Calculated properties

[HSE] Zn3Ge (Pm-3m): softest optical mode frequency at q = 0 (negative if unstable) = 78.98 cm^-1
[r²SCAN] trigonal BaMgBe2(BO3)2F2 (P-3c1): effective mass of conduction electrons within the a–b plane = 0.56 m₀, effective mass of electrons along the crystallographic c axis = 0.52 m₀
[r2SCAN+rVV10] non-crystalline 65.5In2O3-16.4Ga2O3-18.2ZnO (mol%) (remark: a learned potential made the glass; this method failed its lab check; its conductivities tend to be low): Allen–Feldman thermal conductivity κ_AF at room temperature = 0.782 W/(m·K), α(300 K) = 0.312 mm²/s
[r²SCAN] rhombohedral Ca3PtO6 (R-3), T/K = 300 (remark: metallic, and in good metals electrons carry most of the heat; the lattice part leaves out scattering by electrons, so may be too high): lattice thermal conductivity along the a axis within a single 100 nm grain = 4.1 W/(m·K), κ_L along b in a single 100 nm grain = 4.1 W/(m·K), intragrain lattice thermal conductivity along c for a grain size of 100 nm = 3.6 W/(m·K)
[r²SCAN] cubic Rb2Pb2(CO3)3 (I213): V_zz(Rb) = -2.00 ×10²¹ V/m², electric field gradient asymmetry η at the rubidium nucleus = 0.00, magnitude of C_Q(Rb) = 6.45 MHz, highest Rb NQR frequency = 3.23 MHz, V_zz(Pb) = 5.36 ×10²¹ V/m², electric field gradient asymmetry η at the lead nucleus = 0.00
[r²SCAN] hexagonal NbV2B6 (P6/mmm): ε_1 at 633 nm = -8.0, optical dielectric constant (imaginary part, 633 nm) = 18
[r2SCAN+U+rVV10] MoO(PO4) (P4/n): average Bader charge of Mo = 2.72 e, average Bader charge of P = 3.91 e, average Bader charge of O = -1.33 e
[HSE] BaPd(SeO3)2 (C2/c): calculated bandgap = 3.5 eV [experiment: band gap 2.15 eV (powder, diffuse reflectance absorption edge)]
[r2SCAN+rVV10 shifted to the HSE06 gap] tetragonal Cd2SnSiAs4 (I-4): long-wavelength limit of the optical refractive index n_∞ = 3.42, electronic dielectric constant = 11.7, real part of the complex refractive index at 589 nm = 4.35, zero-frequency electronic birefringence Δn(0) = 0.018, Δn(589 nm) = 0.101, photon energy hν at the 1 per micron onset of direct absorption = 1.04 eV
[PET-MAD-S 1.6 (machine-learned potential)] HfTaSSe3 (P3m1), Br substituting for S, 1 in 4 (remark: doubtful: it includes the strain energy of another functional's geometry): substitution energy = -0.5 eV
[rVV10] trigonal SnTe2 (P-3m1): mean atomic volume = 33 Å³ per atom
[r2SCAN+U] orthorhombic Ra2MnPuO6 (Fmmm): net magnetic moment μ = 0.0 μB/atom
[r²SCAN] tetragonal Sr2CaAu2 (P4/mbm): G-modulus = 15.7 GPa, modulus of elasticity in tension = 41.5 GPa, ν = 0.32, volumetric mass density = 6.61 g/cm^3, modulus of hydrostatic compression = 38.1 GPa, A_U = 0.37
[PET-OMAD-S (machine-learned potential)] tetragonal Zr2As (I4/mmm), uniaxial [001] strain of -1%: softest optical mode frequency at q = 0 (negative if unstable) = 95.03 cm^-1
[r2SCAN shifted to the HSE06 gap] orthorhombic CuSeO3·2H2O (P212121): n_a(589 nm) = 1.74, refractive index along the b axis at 589 nm = 1.75, refractive index for 589 nm light polarised parallel to the c-axis = 1.73 [experiment: refractive index 1.732 (chalcomenite, at 589 nm)]
[r2SCAN shifted to the HSE06 gap + SOC] rhombohedral Ca2NAt (R-3m): long-wavelength limit of the optical refractive index n_∞ = 2.41, electronic dielectric constant = 5.79, real part of the complex refractive index at 589 nm = 2.60, zero-frequency electronic birefringence Δn(0) = 0.066, Δn(589 nm) = 0.092, photon energy hν at the 1 per micron onset of direct absorption = 2.68 eV